Calculated properties

When Hf2BiP (space group No. 194) is calculated with DFT-r2SCAN (remark: metallic, and in good metals electrons carry most of the heat), the B/G is 1.73, the P-wave velocity V_P is 4.27 km s⁻¹, the sound velocity v_T (shear mode) is 2.44 km s⁻¹, the mean sound velocity v_m is 2.72 km s⁻¹, the T_Debye is 292 K and the κ_min is 0.66 W/m-K.
We ran DFT-HSE06 on Y on La's site next to Zr on La's site in hexagonal La2O3 (space group P-3m1) and found that its (+/−) thermodynamic transition level above the valence band edge is 4.76 eV and its (+/−) thermodynamic transition level below the conduction band edge is 0.55 eV.
We ran DFT-r2SCAN on AuTaO4 (space group No. 15) and found that its net spin moment is 0.0 μB/atom.
When Hf2ON2 (space group No. 1) is calculated with r²SCAN shifted to the HSE06 gap, the refractive index extrapolated to infinite wavelength is 2.47, the optical permittivity ε_opt is 6.12, the n(589 nm) is 2.57, the long-wavelength Δn is 0.023, the optical anisotropy Δn (589 nm) is 0.027 and the Abbe's number is 21.
When BiAs2S4 (space group No. 1) is calculated with r²SCAN and r²SCAN+rVV10 (remark: signs depend on the cell's orientation), the electronic term of the EO tensor element r22 is -1.55 pm/V, the electronic term of the EO tensor element r33 is -4.08 pm/V, the electronic term of the EO tensor element r42 is -1.32 pm/V, the electronic term of the EO tensor element r51 is -0.82 pm/V, the electronic term of the EO tensor element r11 is 0.59 pm/V and the electronic term of the EO tensor element r43 is 1.13 pm/V.
When SrUF6 (space group Fm-3m) is calculated with r²SCAN+U, the uranium 6d occupation number per atom is 1.1, the DOS-weighted average of E − E_VBM over occupied U 6d states is -5.55 eV, the uranium 5f occupation number per atom is 2.6, the DOS-weighted average of E − E_VBM over occupied U 5f states is -1.27 eV, the fluorine 2p occupation number per atom is 5.5 and the DOS-weighted average of E − E_VBM over occupied F 2p states is -4.89 eV.
When HfWAu8 (space group No. 65) is calculated with r²SCAN+rVV10, the N(E) within ~0.2 eV of E_F is 0.466 states/eV per atom.
We ran DFT-r2SCAN on Br on O's site in amorphous SiO2 (mean over sites) (remark: the same calculation in HSE06 failed its lab check; a learned potential made the glass) and found that its (+/0) thermodynamic transition level above the valence band edge is 4.10 eV, its (0/−) thermodynamic transition level above the valence band edge is 4.31 eV and its (+/−) thermodynamic transition level above the valence band edge is 4.21 eV.
We ran DFT-r2SCAN on substitutional erbium on the zirconium site in scheelite ZrGeO4 (substitution level 1/4) and found that its computed maximum bandgap in the neighbourhood of the Fermi energy is 2.879 eV and its computed gap between the highest occupied and lowest unoccupied levels is 0.206 eV.
When Cs2Ce2Se5 (space group No. 64) is calculated with DFT-r2SCAN, the absorption length at 30.4 nm (TDDFT) is 65.3 nm, the absorption length at 58.4 nm (TDDFT) is 12.6 nm, the reflectivity at 30.4 nm (TDDFT) is 0.52 % and the reflectivity at 58.4 nm (TDDFT) is 7.2 %.
When the (1 0 0) surface plane of Ag7In3 (space group No. 12) (7.3 Å thick film) is calculated with DFT-r2SCAN, the WF is 4.3 eV.
We ran DFT-r2SCAN on Fr2LiPd3F12 (space group No. 166) and found that its net spin moment is 0.1 μB/atom.
We ran r²SCAN+rVV10 on CrVO4-type TlPO4 and found that its average volume per atom is 13 Å^3/atom. Experimentally, TlPO4 (Cmcm) has a volume of 12.73 Å³/atom (diffraction).
When the (10-10) surface plane of SrMgAl4 (space group No. 191) (16.1 Å thick film) is calculated with DFT (LDA), the N(E) within ~0.2 eV of E_F is 0.636 states/eV per atom.
When Ca5AlSiSb (space group No. 46) is calculated with DFT-r2SCAN, the average volume per atom is 29 Å^3/atom.
We ran r²SCAN+rVV10 on K3LaNd2Te6 (space group No. 12) and found that its ΔE_f is -1.7 eV atom⁻¹.
We ran r²SCAN+rVV10 on RbInOSe (space group No. 26) and found that its computed smallest direct band-gap energy E_g,dir is 2.06 eV.
We ran DFT-PBEsol on MoFe8 (space group I4/mmm) and found that its N(E) within ~0.2 eV of E_F is 1.226 states/eV per atom, its degree of spin polarisation around E_F is -3.92 % and its largest local magnetic moment (spin contribution) is 1.539 μB.
When C2H8Mn2N2Se2 (space group No. 61) is calculated with DFT-HSE06, the computed E_gap is 3.8 eV.
We ran r²SCAN+rVV10 on TiN(001) on top of FeB-structured HfSi(210) and found that its interfacial work of separation is 1.78 J/m², its metal–substrate work of adhesion W_a (not exceeding 2σ_metal) is 1.78 J/m², its wetting angle θ is 90 deg and its interface spacing is 1.88 Å.
We ran DFT-r2SCAN on TmAgSe2 (space group No. 19) and found that its largest ω_LO among the polar modes is 208 cm^-1.
We ran PBEsol+DMFT on substitutional ruthenium on the cobalt site in Heusler Co2MnGa (substitution level 1/16) and found that its largest screened d-shell local moment in the paramagnetic phase is 3.261 μB and its largest instantaneous d-electron local moment is 3.478 μB.
When Bi6MoO12 (space group No. 148) is calculated with r²SCAN + SOC, the σ/τ (undoped, 900 K) is 9.7e-05 ×10¹⁸ per Ω m s.
We ran DFT-r2SCAN on Ti10Ge3As3 (space group No. 189) and found that its average QTAIM atomic volume of Ti is 11.8 Å^3, its average QTAIM atomic volume of Ge is 22.6 Å^3 and its average QTAIM atomic volume of As is 22.8 Å^3.
We ran PET-OMat-S (machine-learned potential) on Al2AsPSe6Te2 (space group No. 1) (remark: without LO-TO splitting) and found that its highest-frequency Γ mode without LO–TO splitting is 395 cm^-1.
When Zr6N (space group P-31m) is calculated with DFT-r2SCAN, the computed E_gap is 0.0 eV.
When RhAs4 (space group No. 15) is calculated with r²SCAN+rVV10, the ΔE_f is -0.3 eV atom⁻¹.
We ran DFT-r2SCAN on the 99Ru Mössbauer spectrum of Sc3Ru3GaGe2 (space group P-62m) and found that its Ru isomer shift relative to Ru metal is -0.38 mm/s, its Mössbauer quadrupole coupling of ruthenium is 0.51 mm/s, its V_zz at the Ru nucleus is 6.54 ×10²¹ V/m² and its EFG asymmetry parameter η at the Ru site is 0.00.
We ran DFT-r2SCAN on Mg4RhIrIn2 (space group No. 187) and found that its worst-axis ρ_0λ is 14.1 ×10⁻¹⁶ Ω m².
When α-B2O3 is calculated with DFT-r2SCAN, the boron 2p occupation number per atom is 1.1, the DOS-weighted average of E − E_VBM over occupied B 2p states is -4.69 eV, the oxygen 2p occupation number per atom is 4.9 and the DOS-weighted average of E − E_VBM over occupied O 2p states is -2.76 eV.
We ran r²SCAN+rVV10 on SbI3 (space group No. 162) (constrained to the RuI3 lattice) and found that its G_VRH is 20.68 GPa, its VRH-averaged elastic modulus E is 55.30 GPa, its stiffness matrix element C11 is 89.27 GPa, its stiffness matrix element C12 is 37.43 GPa and its stiffness matrix element C13 is 43.05 GPa.
We ran DFT-r2SCAN on the (0 0 1) surface plane of CaSe2O5 (space group No. 61) (O-terminated, with O beneath) and found that its directionally averaged tensile surface stress is -0.2 N/m.